First-principles data

1. Ga3Cu2Dy (P6/mmm, no. 191): r2SCAN resistivity at 300 K 17.3 μΩ cm
2. MgAu4Zn3 (P4/mmm): r2SCAN resistivity at 300 K 10.6 μΩ cm
3. InHfTaC (P-3m1, no. 164), cell parameters taken from TaNbInC: PBEsol resistivity at 300 K 31.9 μΩ cm
4. GaCu2LaSi (P4/nmm, no. 129): r2SCAN resistivity at 300 K 18.0 μΩ cm
5. Al3Ag2Ti (Pm, no. 6): PBEsol resistivity at 300 K 16.6 μΩ cm
6. Cu2TiP (I4_1/amd, no. 141): r2SCAN resistivity at 300 K 39.0 μΩ cm
7. NbB3 (C2/c, no. 15): PBEsol resistivity at 300 K 17.0 μΩ cm
8. Sc2BaSb2O (P4/mmm, no. 123): r2SCAN resistivity at 300 K 57.0 μΩ cm
9. Pt2YB2C (I4/mmm, no. 139): PBEsol + spin-orbit coupling resistivity at 300 K 48.0 μΩ cm
10. MgY2Li (P4mm): r2SCAN (remark: doubtful) resistivity at 300 K 168.2 μΩ cm
11. InNi2CuSb (P3m1, no. 156): r2SCAN resistivity at 300 K 10.7 μΩ cm
12. ReB2-type OsB2: r2SCAN resistivity at 300 K 47.0 μΩ cm [observed: OsB2 (orthorhombic, Pmmn): resistivity 36 μΩ cm (ceramic, 300 K, four-probe ac resistivity)]
13. PdPtLa2P2 (P-6m2, no. 187): PBEsol resistivity at 300 K 50.2 μΩ cm
14. Ti4CN3 (Pm-3m, no. 221): r2SCAN resistivity at 300 K 17.0 μΩ cm
15. ScLaMg6 (P4/mmm, no. 123): PBEsol resistivity at 300 K 22.5 μΩ cm
16. Heusler GaNbCo2: PBEsol resistivity at 300 K 41.0 μΩ cm
17. Zn3Ag6PdRhRu4Ge2Si (P4mm, no. 99): PBEsol resistivity at 300 K 9.7 μΩ cm
18. ScNb2Si2 (P4/mbm): PBEsol resistivity at 300 K 16.7 μΩ cm
19. AlGaNi (F-43m, no. 216): r2SCAN resistivity at 300 K 6.1 μΩ cm
20. Ti4InN2S (P-6m2, no. 187): r2SCAN resistivity at 300 K 33.0 μΩ cm
21. PrPtSn (Pnma): r2SCAN resistivity at 300 K 54.0 μΩ cm
22. MgZr3Ti2 (P4/mmm): r2SCAN resistivity at 300 K 70.1 μΩ cm
23. TaN (P-62m, no. 189): PBEsol + spin-orbit coupling resistivity at 300 K 12.0 μΩ cm [observed: resistivity 128 μΩ cm (ε)]
24. PdCuSc2 (Fm-3m, no. 225), cell parameters taken from Sc2PtPd: PBEsol resistivity at 300 K 18.1 μΩ cm